Computed values

According to PBE, AlBN2 [P-4m2] (-1% biaxial strain in the (100) plane) has an ε(0) of 10.

At the PBE level, HfPtSi [F-43m] shows an ε(0) of 19.

At the PBE level, CuAu-I Ga0.5Al0.5As ((001)-plane biaxial strain: +1%) (remark: doubtful) shows an ε(0) of 15.

At the r2SCAN level, BaThN2 [P63/mmc] shows an ε(0) of 67.

At the r2SCAN level, Na13Mg4(CO3)8Cl5 [F23] shows an ε(0) of 6.

According to PBEsol, Hf2SnGeO8 [Immm] (uniaxial strain ε = +2.4% along [100]) has an ε(0) of 20.

At the PBE level, wurtzite CdSe [P63mc] (on the lattice of CdS) (remark: doubtful) shows an ε(0) of 10. When unstrained CdSe (hexagonal, P63mc) is measured, the static permittivity is 10.2.

According to PBE, InAlO3 [R32] (using the InGaO3 cell parameters) has an ε(0) of 17.

According to r2SCAN+rVV10, Be2P2O7 [C2/m] has an ε(0) of 4.

According to PBE, rutile GeO2 ((100)-plane biaxial strain: +1%) (remark: doubtful) has an ε(0) of 16. Experimentally, unstrained GeO2 (P42/mnm) has a static permittivity of 14.5 (single crystal, in the basal plane, infrared reflectance).

At the r2SCAN+rVV10 level, KZnAs [P63/mmc] shows an ε(0) of 12.

At the PBE level, β-Ge3N4 shows an ε(0) of 10. Experimentally, Ge3N4 (phase not stated) has a static permittivity of 6.5 (film).

At the PBEsol level, LuCuNI [P3m1] (remark: doubtful) shows an ε(0) of 21.

According to r2SCAN+D3(BJ)-ATM, fluorite-type SrCl2 [Fm-3m] has an ε(0) of 7. When it is measured, the static permittivity is 9.19 (298 K).

At the r2SCAN level, olivine-type Mg2SiS4 [Pnma] shows an ε(0) of 9.

According to PBEsol, ordered Hf0.5Ti0.5O2 [P2/c] has an ε(0) of 23. When Hf0.5Ti0.5O2 (alloy, Pbcn) is measured, the static permittivity is 33 (293 K, dielectric measurement at 1 kHz).

At the PBEsol level, rutile HfO2 [P42/mnm] (remark: doubtful) shows an ε(0) of 26. As measured, HfO2 (phase not stated) has a static permittivity of 25 (bulk value).

At the r2SCAN level, ZrTi2O6 [Pbcn] shows an ε(0) of 38.

At the PBE level, ordered Sn0.2Si0.8C [I-4m2] (remark: doubtful) shows an ε(0) of 11.

According to PBEsol, BeZn2S2Se [P3m1] has an ε(0) of 9.

According to r2SCAN, Cs4Na3Ac7O14 [P3m1] has an ε(0) of 17.

At the r2SCAN+rVV10 level, NaSnCl3 [R3c] shows an ε(0) of 10.

According to r2SCAN+rVV10, CaPb2Cl6 [Immm] has an ε(0) of 19.

According to r2SCAN+rVV10, AlPO4-34 [R-3] has an ε(0) of 3. In experiments on AlPO4 (phase not stated), the static permittivity is 3 (microwave dielectric ceramic).